Q: What does dielectric-dependent PBE0 give for a Si₀.₉Ti₀.₁O₁.₇₁N₀.₁₉/Si₃Ge stack (remark: a learned potential made the glass; this method failed its lab check)?
A: The calculated band gap of the dielectric is 7.404 eV.

Q: What does DFT-r2SCAN give for Hf2AlC in R-3m?
A: The phonon-limited basal-plane resistivity at room temperature is 12.78 uOhm cm, the phonon contribution to the c-axis resistivity at room temperature is 59.29 uOhm cm, the λ_ep is 0.283 and the conduction-electron mean free path at room temperature is 11.25 nm.

Q: What does DFT-HSE06 give for CuCoMnO₄ in P4₁22, #91?
A: The calculated min. direct gap is 0.95 eV.

Task: estimate the DFT-r2SCAN result for LaIn₂Sn₂ in Cmcm, #63.
Answer: reflectivity (450 nm) 70 %, reflectivity (550 nm) 71 %, reflectivity (633 nm) 74 % and reflectivity (650 nm) 75 %

Task: estimate the DFT-r2SCAN result for the B33 ZrPd (010) surface (outermost layer Zr, subsurface Pd).
Answer: isotropic surface stress f (tensile positive) 1.6 N/m

Q: What does PET-OMAD-S+D3(BJ) (machine-learned potential) give for KRbNa₂S₂ in P4mm, #99?
A: The stiffness matrix element C44 is 12.93 GPa, the isotropic Poisson ratio (VRH) is 0.277, the longitudinal sound velocity v_l (polycrystalline) is 4.271 km/s, the shear sound speed (polycrystalline) is 2.372 km/s and the elastic Debye temperature θ_D is 270.0 K.

Q: What does DFT-r2SCAN give for the YPdSi (010) surface in Pmmn, #59 (outermost layer a half-occupied layer of Y, subsurface Pd, Si, Pd, Si, 2 Y, Si, Pd, Si, Pd and 2 Y)?
A: The surface energy is 1.56 J/m^2.

Task: estimate the HSE03 result for TiWN in P4/nmm, #129.
Answer: density of states N(E) averaged over approximately E_F ± 0.2 eV 0.526 states/eV per atom, Voigt–Reuss–Hill shear modulus 141.5 GPa, Hill Young's modulus E_H 364.0 GPa, stiffness matrix element C11 465.2 GPa, stiffness matrix element C12 109.1 GPa and stiffness matrix element C13 227.2 GPa

In experiments on MoO3 (P21/c), the volume is 13.34 Å³/atom (diffraction).
Task: estimate the PET-OMAD-S (machine-learned potential) result for beta′-MoO₃ in P2₁/c, #14.
Answer: V/N 13.5 Å³/atom

Task: estimate the r²SCAN+rVV10 with HSE06 band edges result for F-43m AlAs(110) on F-43m GaN(110).
Answer: VBM of the film relative to the substrate 1.22 eV and CBM of the film relative to the substrate 0.20 eV

Task: estimate the DFT-HSE06 result for AcFe3(BO3)4 in R32.
Answer: maximum magnitude of the atomic-sphere moment μ(Fe) 4.06 Bohr magnetons

Task: estimate the TM result for MgGa₂PbN₄ in I4̄2m, #121.
Answer: average electron effective mass 0.09 m_0